{"formula": "N2 Na1 Nb1", "sg": "R-3m", "xc": "r2SCAN+rVV10", "density [g/cm³]": 5.06, "cohesive energy [eV/atom]": 5.41}
{"formula": "C8 Cd3 Si8", "sg": "P-3m1", "xc": "r2SCAN, from the optical spectrum", "plasma energy of the free electrons [eV]": 3.01}
{"formula": "As2 Zn1", "sg": "I4_122", "experimental value": "As2 Zn1 (P21/c): band gap = 0.92 eV", "xc": "HSE06", "calculated least direct gap [eV]": 1.49}
{"formula": "Fe3V2O8", "sg": "R-3m", "xc": "r2SCAN", "largest atomic moment [μB]": 3.50, "magnetisation [T]": 0.98, "size of the spin polarisation at Fermi level [%]": 100, "lead of parallel spins over the best other order [meV per magnetic atom]": 22}
{"formula": "AuCu3-type ScGa3", "case": "-2.25% biaxial strain in the (111) plane, other dimensions held", "xc": "PET-OMAD-S (machine-learned potential)", "lowest optical phonon at the zone centre (negative if imaginary) [cm⁻¹]": 135.1}
{"formula": "gamma-Fe2WO6", "xc": "r2SCAN", "bulk modulus [GPa]": 199}
{"formula": "Ga1 Gd2 Ir3", "sg": "R-3m", "xc": "r2SCAN", "largest atomic moment [μB]": 7.08, "magnetisation [T]": 1.53, "size of the spin polarisation at Fermi level [%]": 5, "lead of parallel spins over the best other order [meV per magnetic atom]": 8}
{"formula": "Cl4 Cu1 Ga1", "sg": "P222", "experimental value": "Cl4 Cu1 Ga1 (P-42c): volume = 24.90 Å³/atom (288 K, diffraction)", "xc": "r2SCAN", "volume [Å³ per atom]": 42.4}
{"formula": "B2 Ta1 Ti1", "sg": "P4/mmm", "xc": "PBEsol", "elastic Debye temperature [K]": 569.8}
{"formula": "rock-salt ScSb", "sg": "Fm-3m", "xc": "LAK", "density of states within about 0.4 eV of the Fermi level [states/eV per atom]": 0.165}
{"formula": "L12 Ni3Ge", "xc": "PBE", "calculated band gap [eV]": 0.00}
{"formula": "As1 H1 Si1", "sg": "R-3", "xc": "r2SCAN", "density [g/cm³]": 3.20, "cohesive energy [eV/atom]": 3.33}
{"formula": "Ga2 P4 Zn1", "sg": "C2", "xc": "r2SCAN", "formation energy [eV per atom]": -0.42}
{"formula": "Ge6 Se1 Te5", "sg": "Cm", "case": "+2% biaxial strain in the (001) plane, other dimensions held", "xc": "PBEsol", "mean electron effective mass [electron masses]": 0.24}
{"formula": "N1 Sc1 Ti2", "sg": "P6_3/mmc", "xc": "PET-OMat-S (machine-learned potential)", "elastic constant C44 [GPa]": 28.73, "Poisson's ratio (Hill average)": 0.299, "longitudinal speed of sound in a polycrystal [km/s]": 6.418, "transverse speed of sound in a polycrystal [km/s]": 3.434, "elastic Debye temperature [K]": 460.4}
{"formula": "SnGeO4", "sg": "Cmmm", "xc": "MACE-MPA-0 (machine-learned potential)", "formation energy [eV per atom]": -1.76}